DFT results

[r²SCAN+rVV10] glassy SiO2-Al2O3-HfO2 (26.6 mol% Al2O3 and 16.5 mol% HfO2, balance SiO2) (remark: a learned potential made the glass): vibrational entropy at 300 K = 1.78 k_B per atom, zero-point energy = 94.0 meV/atom
[r²SCAN] SrCaGaGeN in P21/m, No. 11: vibrational entropy (50 K) = 15.5 J/(mol K), vibrational entropy (100 K) = 52.0 J/(mol K), vibrational entropy (200 K) = 113.5 J/(mol K), vibrational entropy (298 K) = 156.5 J/(mol K), vibrational entropy (600 K) = 239.0 J/(mol K), vibrational entropy (1000 K) = 301.5 J/(mol K)
[r²SCAN] YCu9Ga2 in I41/amd, No. 141: energy above hull = 35 meV/atom, cohesive energy = 3.91 eV/atom, states at Fermi level = 0.45 per eV per atom, unenhanced Sommerfeld coefficient = 12.6 mJ/(mol K²), density = 8.15 g/cm³
[r²SCAN, harmonic] BeH2 in P42/mnm, No. 136: ratio of the lowest phonon gap's upper edge to its lower (1 if there is no gap) by r2SCAN = 1, zero-point energy by r2SCAN = 169.4 meV per atom, vibrational entropy at 298 K by r2SCAN = 20.1 J/(mol K) [expt.: BeH2 (phase not stated): standard entropy 17.6 J/(mol K) (298 K)]
[r²SCAN] HfSb in P213, No. 198: energy above hull = 12 meV/atom, cohesive energy = 5.07 eV/atom, states at Fermi level = 0.40 per eV per atom, unenhanced Sommerfeld coefficient = 1.86 mJ/(mol K²), density = 11.29 g/cm³, formation energy with spin-orbit coupling = -0.614 eV/atom
[PBEsol+DMFT] YCoBN in P4/nmm: electronic heat capacity coefficient γ = 3.096 mJ/(mol K²)
[r²SCAN+U] Cu2MnCr3O8 in R-3m, No. 166: energy above hull = 9 meV/atom, states at Fermi level = 0.17 per eV per atom, unenhanced Sommerfeld coefficient = 5.6 mJ/(mol K²), density = 5.36 g/cm³
[r²SCAN+U] SrZnMnF6 in P312, No. 149: vibrational entropy (50 K) = 24.3 J/(mol K), vibrational entropy (100 K) = 76.5 J/(mol K), vibrational entropy (200 K) = 175.5 J/(mol K), vibrational entropy (298 K) = 250.2 J/(mol K), vibrational entropy (600 K) = 396.9 J/(mol K), vibrational entropy (1000 K) = 509.4 J/(mol K)
[r²SCAN+rVV10] Gd2YTe4 in P2/m, No. 10: energy above hull = 0.0 meV/atom, cohesive energy = 4.94 eV/atom, states at Fermi level = 0.26 per eV per atom, unenhanced Sommerfeld coefficient = 4.34 mJ/(mol K²), density = 6.57 g/cm³, formation energy with spin-orbit coupling = -1.652 eV/atom
[r²SCAN+rVV10] CeTe2 in Immm: energy above hull = 40 meV/atom, cohesive energy = 4.59 eV/atom, states at Fermi level = 0.98 per eV per atom, unenhanced Sommerfeld coefficient = 6.96 mJ/(mol K²), density = 6.77 g/cm³, formation energy with spin-orbit coupling = -1.474 eV/atom
[harmonic phonons in HSE06 (as a correction to r²SCAN's)] columbite-type MgNb2O6: vibrational entropy at 298 K by HSE06 = 150.3 J/(mol K), harmonic heat capacity at 298 K by HSE06 = 164.7 J/(mol K), ratio of the lowest phonon gap's upper edge to its lower (1 if there is no gap) by HSE06 = 1, highest phonon at Γ without the LO shift by HSE06 = 930 cm⁻¹, most imaginary phonon (negative, or 0 if there is none) by HSE06 = 0 cm⁻¹, lowest optical phonon at Γ (negative if imaginary) by HSE06 = 74 cm⁻¹ [expt.: MgNb2O6 (Pbcn): highest zone-centre phonon 906.8 cm⁻¹ (powder, doped, Raman)]
[r²SCAN] Ca2TeF2 in I4/mmm: vibrational entropy (50 K) = 14.5 J/(mol K), vibrational entropy (100 K) = 47.5 J/(mol K), vibrational entropy (200 K) = 108.0 J/(mol K), vibrational entropy (298 K) = 152.0 J/(mol K), vibrational entropy (600 K) = 235.0 J/(mol K), vibrational entropy (1000 K) = 298.0 J/(mol K)